DFT results

| formula | symmetry | system | functional | remark | result | measured |
|---|---|---|---|---|---|---|
| BiCuW₂O₈ | P1̄, No. 2 | - | the Bethe-Salpeter equation for an X-ray absorption spectrum (on r2SCAN's bands) | - | O K-edge XANES first-peak cross section (BSE) 2.98 Mb | - |
| RuAl₂ | Pnma, No. 62 | - | vdW-DF2 | - | transverse sound velocity v_t of the polycrystalline aggregate 3.379 km/s; Debye temperature from elastic constants 457.6 K | RuAl2 (orthorhombic TiSi2 type, Fddd): Debye temperature 520 K (ceramic, from elastic constants, ultrasonic pulse echo) |
| Pt₂Ge₃ | P2₁/m, No. 11 | - | r2SCAN meta-GGA | - | ρλ along the worst axis 29.4 ×10⁻¹⁶ Ω m² | - |
| RbTl₂USe₄ | P2/m, No. 10 | - | r2SCAN+rVV10 | - | m_e* (DOS) 11 m₀; electron effective density of states (Nc) at room temperature 9.2e+20 cm^-3; E(next same-spin CB) − E(lowest CB) 0.00 eV; hole mass 1.3 m₀; density of states effective mass of holes 1.8 m₀; effective density of states in the valence band at room temperature 6.3e+19 cm^-3 | - |
| ordered Hf₀.₅Ti₀.₅O₂ | P1̄, No. 2 | Al dopant on a Ti site (Al_Ti), growth conditions giving the lowest defect formation energy | r2SCAN with HSE06 band edges | further charges may be stable | E_f(q = 0, E_F = E_VBM) 1.78 eV; E_f(q = -1, E_F = E_VBM) 2.87 eV | - |
| Pt₈In | I4/mmm, No. 139 | - | r2SCAN meta-GGA | - | magnetization M 0.00 μB per atom | - |
| Bi2O2Te | I4/mmm | - | r2SCAN+D4 | - | bulk elastic modulus 82 GPa | - |
| UMn₂Ge₂ | I4/mmm, No. 139 | - | r2SCAN meta-GGA | - | unsigned quadrupole coupling constant (QCC) of Ge 46.4 MHz; highest nuclear quadrupole resonance frequency of germanium 7.72 MHz | - |
| SrZnB₂O₅ | C2, No. 5 | - | HSE06 hybrid DFT | - | high-frequency relative permittivity 2.78; index of refraction (n) 1.67; birefringence δ 0.110; electronic zero-frequency reflectivity R(0) 0.062; electronic contribution to the polarizability 9.45 Å³ per formula unit | - |
| NiPd2Cu | R-3m | - | r2SCAN + spin-orbit coupling | - | μ₀M_spin 0.28 T | - |
| U₃N₅ | P1̄, No. 2 | - | r2SCAN meta-GGA | - | crystallographic density D_x 11.38 g cm⁻³; energy above the lowest-energy combination of other phases -4 meV per atom; energy of cohesion 6.71 eV atom⁻¹ | - |
| I4/mcm W₅Si₃(100)/Pnnm RuSb₂(101) contact | - | - | r2SCAN+rVV10 with HSE06 band edges | this method failed a lab check: a barrier's change between two metals on one substrate | Φ_Bn 0.40 eV; Φ_Bp 0.12 eV | - |